Computed values

r2SCAN+rVV10 run on rhombohedral C12H24INaO6 (R-3, no. 148) finished: volume per atom = 9.1 Å^3/atom; vs measured: volume = 9.59 Å³/atom (293 K, diffraction)
PBEsol run on orthorhombic Sr2ZnO3 (Imm2, no. 44) finished: frequency of the lowest Γ-point optical mode (negative values denote imaginary frequencies) = 109.0 cm^-1, ε_∞ (isotropic average) = 4.540, average lattice thermal conductivity at 300 K = 4.740 W/(m K), mean phonon thermal conductivity κ_ph at 300 K, excluding phonon-isotope scattering = 4.763 W/(m K), long-wavelength refractive index n_∞ averaged over polarisation directions = 2.131
HSE06+D3(BJ) run on HfTe5 (Cmcm), +3% uniaxial strain along [001], other dimensions held finished: computed energy gap = 0.00 eV; vs measured: unstrained HfTe5 (Cmcm): band gap = 0.01 eV (single crystal, 15 K, ARPES)
r2SCAN+D3(BJ) run on HfNbSnS6 (P312) finished: lattice parameter along the a axis = 6.292 Å, lattice parameter c = 5.770 Å, ρ = 4.890 g/cm³, average nearest-neighbor distance = 2.499 Å